- Sc2Hf3ZrN6 (space group C2/m): r2SCAN meta-GGA C46 22.8 GPa
- Rb2ZnI4 (space group P2_1/m): r²SCAN+rVV10 C46 -1.1 GPa
- chalcopyrite AgGaSe2: r2SCAN meta-GGA C11 76.8 GPa, C12 50.5 GPa, C13 50.2 GPa, C33 66.8 GPa, C44 20.5 GPa, C66 27.1 GPa; vs observed: C11 80.1 GPa (inelastic neutron scattering), C12 51.6 GPa (inelastic neutron scattering), C13 52.6 GPa (inelastic neutron scattering), C33 70.7 GPa (inelastic neutron scattering), C44 21.2 GPa (inelastic neutron scattering), C66 24.7 GPa (inelastic neutron scattering)
- Ca3P4O13 (space group C2/c): r2SCAN meta-GGA C11 142 GPa, C12 73.8 GPa, C13 59.3 GPa, C22 78.0 GPa, C23 52.8 GPa, C33 105 GPa
- NbPd2Pt2 (space group C2/m): r2SCAN meta-GGA C44 115 GPa, C55 76.6 GPa, C66 116 GPa, C15 27.3 GPa, C25 -1.1 GPa, C35 -31.5 GPa
- SrSe3 (space group Pc): r²SCAN+rVV10 C46 2.9 GPa
- Ba5Mg (space group P4/mmm): r2SCAN meta-GGA C11 20.7 GPa, C12 2.3 GPa, C13 6.7 GPa, C33 16.0 GPa, C44 8.5 GPa, C66 4.9 GPa
- AgCoTe4 (space group C2/m): r²SCAN+rVV10 C46 4.8 GPa
- Ba3Sn2 (space group P4_32_12): r2SCAN meta-GGA C11 48.5 GPa, C12 14.6 GPa, C13 17.6 GPa, C33 55.3 GPa, C44 19.9 GPa, C66 9.6 GPa
- Cr2SnTeO8 (space group Cmmm): r²SCAN+U C44 106 GPa, C55 134 GPa, C66 46.8 GPa
- RhGa2 (space group Pnma): r2SCAN meta-GGA C44 96.1 GPa, C55 85.7 GPa, C66 98.0 GPa
- Y3Mg4S8 (space group C2/m): r2SCAN meta-GGA C44 35.3 GPa, C55 37.4 GPa, C66 40.8 GPa, C15 1.8 GPa, C25 -0.8 GPa, C35 1.9 GPa